Computed values

1. eitelite Na2Mg(CO3)2: DFT (r2SCAN) ΔHf -2.04 eV per atom
2. Rb2AgAs (Cmcm), start: r²SCAN: derived from G0W0 from r2SCAN computed absolute difference between the G0W0 band gap and 2.3 eV 0.14 eV
3. NaBeSb (P63/mmc): r2SCAN+rVV10 lowest optical phonon frequency ω_opt(Γ) 51 cm⁻¹, highest zone-centre vibrational frequency including the LO shift 557 cm⁻¹, mean polar phonon frequency 142 cm⁻¹
4. Fe7Co6Ni (P2/m), (001) biaxial strain, ε = -0.5%: MEAM (force field) average volume per atom 11.6 Å³ per atom
5. CuPt-ordered InP0.5As0.5: PET-OMAD-S (machine-learned potential) average volume per atom 26.8 Å³ per atom
6. Cr5F13 (C2/m): hybrid DFT (HSE06) magnetic moment per atom 0.00 μB per atom
7. MnSi2B2O8 (P321): r2SCAN+U magnetic moment per atom 0.00 μB per atom
8. lithium calcium germanate (I-42m): a calculation of effective masses (r2SCAN on HSE06's structure, without spin-orbit coupling) effective hole mass mh* along the direction of smallest mass 2.93 m0, hole effective mass in the heaviest direction 3.26 m0, energy separation between the highest and second-highest valence bands at the VBM k-point 0.27 eV, minimum CB to CB+1 separation ΔE_min around the CBM 1.95 eV, minimum VB1–VB2 splitting over states near the VBM 0.19 eV
9. rutile SnO2 (P42/mnm), +4.5% biaxial strain in the (001) plane: HSE06@PBE computed band-gap energy 2.32 eV; vs experiment: unstrained SnO2 (P42/mnm): band gap = 3.6 eV (0 K)
10. A15 Nb3Te: phonons alone in r2SCAN, at 300 K mean free path of conduction electrons at 300 K with the r2SCAN meta-GGA 4.0 nm
11. Cs2CuCrCl6 (Fm-3m): r2SCAN+U average volume per atom 24.8 Å³ per atom
12. NaCl-type magnesium selenide, uniaxial [110] strain of +1.5%: DFT (PBEsol) average volume per atom 20.4 Å³ per atom
13. cubic dirubidium selenide: DFT (LDA) (remark: doubtful) directional harmonic mean hole mass ⟨1/mh*⟩⁻¹ 2.274 m0
14. BiTa2S4 (R-3m): isotropic Eliashberg theory in PBEsol Tc (isotropic Migdal–Eliashberg) 3.0 K
15. CuAu-ordered In0.5Ga0.5Sb: DFT (PBE) computed band-gap energy 0.00 eV; vs experiment: In0.5Ga0.5Sb (alloy, F-43m): band gap = 0.43 eV
16. In2AsSeI (P3m1): r2SCAN+rVV10 average volume per atom 31.9 Å³ per atom
17. ringwoodite (dimagnesium silicate), (001) biaxial strain, ε = -0.8%: PET-MAD-S 1.6 (machine-learned potential) average volume per atom 9.3 Å³ per atom; vs experiment: unstrained Mg2SiO4 (Fd-3m): volume = 9.36 Å³/atom (diffraction)
18. CaHgO2 (R-3m): DFT (r2SCAN) ρ 6.56 g/cm3, formation energy with respect to competing phases -110 meV atom⁻¹, atomization energy per atom 3.98 eV per atom
19. GaAl2P2Sb (P3m1), +1% uniaxial strain along [0001]: DFT (PBEsol) average volume per atom 23.1 Å³ per atom
20. CdCl2-type cadmium(II) bromide: DFT (LDA) computed band-gap energy 2.42 eV; vs experiment: band gap = 4.5 eV
21. 1T-platinum(IV) sulfide: r2SCAN+D4 magnetic moment per atom 0.00 μB per atom
22. YCuS2 (P212121): DFT (r2SCAN) ΔHf -1.55 eV per atom
23. Y2IrHg (Fm-3m): DFT (PBE) ΔHf -0.62 eV per atom
24. KLiS (P4/nmm): DFT (PBEsol) minimum optical phonon frequency ω_min at the Γ point (imaginary modes negative) 110.8 cm⁻¹, lattice thermal conductivity (κxx + κyy + κzz)/3 at 300 K 3.222 W/mK, κL perpendicular to c at 300 K 3.726 W/mK, c-axis lattice thermal conductivity at 300 K 2.214 W/mK, mean phonon thermal conductivity κph at 300 K, excluding phonon-isotope scattering 3.271 W/mK